Experiment gives PtS2 (P-3m1) a highest zone-centre phonon of 343 cm⁻¹ (film, Raman). 1T-platinum disulphide (No. 164) (+3.38% shear, axes [1-100] and [0001]) was studied in r²SCAN+D3(BJ) (remark: without LO-TO splitting), where its top zone-centre optical mode equals 346 cm^-1. Within DFT (r2SCAN), Sm2ZrS5 (samarium zirconium sulfide) (No. 62) (remark: without LO-TO splitting) is found to have a top zone-centre optical mode of 350 cm^-1. RbW3Cl9 (rubidium tungsten chloride) (No. 147) was studied in r²SCAN+U (remark: without LO-TO splitting), where its top zone-centre optical mode equals 332 cm^-1. Within DFT (PBEsol), MgZn2O3 (magnesium zinc oxide) (No. 71) (remark: without LO-TO splitting) is found to have a top zone-centre optical mode of 464 cm^-1. Within PET-MAD-S 1.6 (machine-learned potential), La4CuAg2In (R-3m) (remark: without LO-TO splitting) is found to have a top zone-centre optical mode of 123 cm^-1. t-CPPD (Ca2P2O7·2H2O) was studied in DFT (r2SCAN) (remark: without LO-TO splitting), where its top zone-centre optical mode equals 3495 cm^-1. Measurements on ZnGeN2 (Pna21) find a highest zone-centre phonon of 785.9 cm⁻¹ (single crystal, polarized micro-Raman). Within DFT (r2SCAN), zinc germanium dinitride (ZnGeN2) (No. 166) (remark: without LO-TO splitting) is found to have a top zone-centre optical mode of 658 cm^-1. the Mn-Ga-Al compound MnGa2Al6 (No. 189) was studied in PET-OMat-S (machine-learned potential) (remark: without LO-TO splitting), where its top zone-centre optical mode equals 314 cm^-1. ZrCo2P2 (P-3m1) (at 4.5 GPa) was studied in WC (remark: without LO-TO splitting), where its top zone-centre optical mode equals 437 cm^-1. Within CHGNet 0.3.0 (machine-learned potential), silver orthothiophosphate (Ag3PS4) (No. 31) (+0.5% (001) biaxial strain) (remark: without LO-TO splitting) is found to have a top zone-centre optical mode of 390 cm^-1. Within DFT (PBEsol), Ra2SrHf2O7 (radium strontium hafnium oxide) (No. 139) (fixed Ba2SrHf2O7 cell) (remark: without LO-TO splitting) is found to have a top zone-centre optical mode of 786 cm^-1. Within hybrid DFT (HSE06), cadmium pyrotantalate (Cd2Ta2O7) (No. 227) (remark: without LO-TO splitting) is found to have a top zone-centre optical mode of 932 cm^-1. Ca5NbN4F2 (Amm2) was studied in DFT (r2SCAN) (remark: has imaginary modes; without LO-TO splitting), where its top zone-centre optical mode equals 767 cm^-1. Within DFT (r2SCAN), Co2C (Pnnm) (remark: without LO-TO splitting) is found to have a top zone-centre optical mode of 688 cm^-1. La2RhPt3Sn4 (P-4m2) was studied in PET-OMAD-S (machine-learned potential) (remark: without LO-TO splitting), where its top zone-centre optical mode equals 205 cm^-1. Within hybrid DFT (HSE06), Li2CdSnBr6 (lithium cadmium tin bromide) (No. 146) (+1.5% biaxial strain in (10-10), no Poisson relaxation) (remark: without LO-TO splitting) is found to have a top zone-centre optical mode of 208 cm^-1. tetragonal yttrium disilicide (+0.5% (001) biaxial strain) was studied in PET-OMat-S (machine-learned potential) (remark: without LO-TO splitting), where its top zone-centre optical mode equals 391 cm^-1. WO2F (No. 15) was studied in r²SCAN+U (remark: without LO-TO splitting), where its top zone-centre optical mode equals 934 cm^-1. Within r²SCANh, Pb2ZrTiO6 (P4mm) (remark: without LO-TO splitting) is found to have a top zone-centre optical mode of 783 cm^-1. In4SnS3 (indium tin sulfide) (No. 139) (fixed In4GeS3 cell) was studied in hybrid DFT (HSE06) (remark: without LO-TO splitting), where its top zone-centre optical mode equals 226 cm^-1. L12 Fe3Ga (+2% biaxial strain in (001), no Poisson relaxation) was studied in vdW-DF2 (remark: without LO-TO splitting), where its top zone-centre optical mode equals 239 cm^-1. Cu3AgCl4 (I-42m) was studied in DFT (r2SCAN) (remark: without LO-TO splitting), where its top zone-centre optical mode equals 244 cm^-1. the Zr-Sn compound Zr2Sn (No. 139) was studied in DFT (PBEsol) (remark: without LO-TO splitting), where its top zone-centre optical mode equals 197 cm^-1. Within DFT (r2SCAN), YAg2Zn2 (I4/mmm) (+1.2% biaxial strain in the (110) plane) (remark: without LO-TO splitting) is found to have a top zone-centre optical mode of 221 cm^-1.